Calculated properties

crystal  space group  system  method  cell volume per atom [Å^3/atom]  observed
Y2RhPd  Fm-3m  -  r2SCAN  21  -
Ge2NbSi2Ti3  Pmmm  -  PBEsol  15  -
Zr4Ta2BiSb  P4/mmm  1 + 1 superlattice  OFR2  21  -
Mg2Ni3Al  R-3m  -  r2SCAN  14  -
BCr2  Pnma  -  r2SCAN  10  BCr2 (I4/mcm): volume = 9.67 Å³/atom (diffraction)
CsYHgSe3  Cmcm  -  B3LYP  34  volume = 30.65 Å³/atom (153 K, diffraction)
Y3Mg2Au3In  Amm2  -  r2SCAN  23  -
C8H8O4F2  P-1  -  r²SCAN+rVV10  9  volume = 9.92 Å³/atom (301 K, diffraction)